DFT results

defect chalcopyrite Al2HgTe4 by r2SCAN+rVV10 → V/N 32.1 Å³ per atom
C2ScTe2Y3 [P3m1, #156] by DFT (r2SCAN) → V/N 21.4 Å³ per atom
FeMnO6Sr2 [Fm-3m, #225] by r2SCAN+U → V/N 11.4 Å³ per atom
AsB3PSb [Cm, #8] by DFT (r2SCAN) → V/N 14.3 Å³ per atom
Fe2Ti3Sn(PO4)6 [P1] by r2SCAN+U → V/N 12.5 Å³ per atom
CoC4N2H4Br2 [Cmmm, #65] by DFT (LDA) (remark: doubtful) → V/N 11.0 Å³ per atom
fluorite-type PtSn2 [Fm-3m], -1% biaxial strain in the (111) plane by optB88-vdW → V/N 24.1 Å³ per atom; vs expt.: unstrained PtSn2 (Fm-3m): volume 22.25 Å³/atom (diffraction)
Sc5Mg2RuIr2 [P4/mbm] by DFT (r2SCAN) → V/N 20.2 Å³ per atom
CoIr3Sb4Te4 [R3, #146], biaxial ε∥ = +1.2%, (0001) plane by hybrid DFT (HSE06) → V/N 21.9 Å³ per atom
C6Hf5Nb [C2/m, #12] by DFT (r2SCAN) → V/N 12.2 Å³ per atom
Cu5InPt6 [P2/m, #10] by DFT (r2SCAN) → V/N 14.1 Å³ per atom
Bi2S4Sn [R-3m, #166] by r2SCAN+rVV10 → V/N 25.6 Å³ per atom
W6PtCu [P4/mmm] by MACE-MPA-0 (machine-learned potential) → V/N 15.3 Å³ per atom
AsLiMn [P4/nmm, #129] by r2SCAN+rVV10 → V/N 17.1 Å³ per atom; vs expt.: volume 18.72 Å³/atom (diffraction)
La4Pd5Cu2 [P2/m] by DFT (r2SCAN) → V/N 22.2 Å³ per atom
BaIn2IrMg [P4/mmm, #123] by DFT (r2SCAN) → V/N 27.5 Å³ per atom
Fe3IrTi4 [P4/mmm, #123] by DFT (PBEsol) → V/N 13.0 Å³ per atom
SrLaCuIn [F-43m] by PET-MAD-S 1.6 (machine-learned potential) → V/N 28.5 Å³ per atom
Sc4TiN5 [I4/m] by DFT (r2SCAN) → V/N 10.9 Å³ per atom
ordered PtGe0.4Si0.6 [P2/m, #10], at 4.5 GPa by DFT (PBEsol) → V/N 15.7 Å³ per atom
Al2CLuNO [R-3m, #166] by DFT (PBEsol) → V/N 11.8 Å³ per atom
BaGa3Pt [Cmcm, #63] by DFT (r2SCAN) → V/N 21.7 Å³ per atom
AgGaSe2 (silver selenogallate) [Ibam, #72] by HSE06+D3 → V/N 23.5 Å³ per atom; vs expt.: AgGaSe2 (I-42d): volume 24.26 Å³/atom (diffraction)
C22H20CoN6O10 [P-1, #2] by r2SCAN+rVV10 → V/N 9.3 Å³ per atom
Ca2ScRhO6 [P21/c] by DFT (r2SCAN) → V/N 11.8 Å³ per atom
C29H23OP [Cc, #9], at 0.5 GPa by PET-OMAD-S+D3(BJ) (machine-learned potential) → V/N 9.3 Å³ per atom; vs expt.: C29H23OP (Cc) at ambient pressure: volume 10.57 Å³/atom (273 K, diffraction)
hexagonal lanthanum tribromide [P6_3/m, #176] by rev-vdW-DF2 → V/N 30.7 Å³ per atom; vs expt.: volume 30.98 Å³/atom (diffraction)
Na2TlInI4 [P2/m] by DFT (r2SCAN) → V/N 38.5 Å³ per atom
NaS3Ta [Pnma, #62], at 3 GPa by DFT (PBEsol) → V/N 19.1 Å³ per atom
TlYS2 [R3m] by SevenNet-0 (machine-learned potential) → V/N 26.9 Å³ per atom
Mg2S4Te [Fdd2, #43] by DFT (r2SCAN) → V/N 21.6 Å³ per atom
(Mo0.25Ni0.75)2B [I4/mcm, #140], random solid solution by DFT (r2SCAN) → V/N 9.6 Å³ per atom